Rb3VO3S (P21/m) / r2SCAN / bulk modulus B0: 25 GPa
C4O8N8Cl4 (P21/c) / r2SCAN+rVV10 / bulk modulus B0: 15 GPa
Cu15Nb2V3S20 (P-42m) / r2SCAN / bulk modulus B0: 45 GPa
Ca2Pt4CuGa3 (P-4m2) / r2SCAN / bulk modulus B0: 121 GPa
MgTeO4 (Cmmm) / r2SCAN / bulk modulus B0: 145 GPa
Ni3B (trinickel boride) (I-4) / r2SCAN / bulk modulus B0: 262 GPa
Ca2RhCuN (P4/mmm) / PET-OMat-S (machine-learned potential) / bulk modulus B0: 74 GPa
La4PdPt (P4/mcc) / r2SCAN / bulk modulus B0: 51 GPa
C4H12CoN2O6S2 (P21/c) / r2SCAN+rVV10 / bulk modulus B0: 23 GPa
W2B (ditungsten boride) (I4/mcm) / r2SCAN / bulk modulus B0: 348 GPa
Ga4SiGeS2 (I-4) / PBEsol / bulk modulus B0: 64 GPa
RbNa3Ag8 (R3m) / r2SCAN / bulk modulus B0: 48 GPa
W2TeSe2S (P3m1) / r2SCAN+rVV10 / bulk modulus B0: 52 GPa
Sc4AlInN6 (Cmmm) / r2SCAN / bulk modulus B0: 211 GPa
Y6PdS4 (Cmcm) / r2SCAN / bulk modulus B0: 85 GPa
Mg2CdZn2S5 (Cmc21) / r2SCAN / bulk modulus B0: 66 GPa
Sn3Si3N8 (R-3m) / MACE-MPA-0 (machine-learned potential) / bulk modulus B0: 196 GPa
Th3GeSi4 (Amm2) / r2SCAN / bulk modulus B0: 98 GPa
PdCu4 (I4/m) / MACE-MPA-0 (machine-learned potential) / bulk modulus B0: 142 GPa
C11b Cr2Al / PBEsol / bulk modulus B0: 200 GPa
VSe2F5 (P-1) / r2SCAN+U+rVV10 / bulk modulus B0: 36 GPa
Tl8Al4Si2Te3Se11 (P1) / r2SCAN / bulk modulus B0: 14 GPa
C26H16N4O4 (P-1) / r2SCAN+rVV10 / bulk modulus B0: 16 GPa
Mn6Fe (I4/mmm) / r2SCAN / bulk modulus B0: 82 GPa
AuI (gold(I) iodide) (P42/ncm) / r2SCAN+rVV10 / bulk modulus B0: 18 GPa [observed: bulk modulus = 18.1 GPa (295 K, synchrotron powder XRD in a diamond-anvil cell to 3.3 GPa)]
Li3Al3Sb4 (P-42m) / r2SCAN+rVV10 / bulk modulus B0: 47 GPa
NaK3S2 (P-4m2) / PBEsol / bulk modulus B0: 22 GPa
Sc5Ru3 (P4/mmm) / r2SCAN / bulk modulus B0: 95 GPa
Cd4TeS3 (R3m) / r2SCAN+rVV10 / bulk modulus B0: 56 GPa
TiV3Mo4 (P4/mmm) / r2SCAN / bulk modulus B0: 219 GPa
TbVO4 (I41/amd) / r2SCANh / bulk modulus B0: 146 GPa [observed: bulk modulus = 122 GPa (zircon, powder, 300 K, high-pressure synchrotron XRD)]
YSc2Cu4Si4 (Immm) / r2SCAN / bulk modulus B0: 123 GPa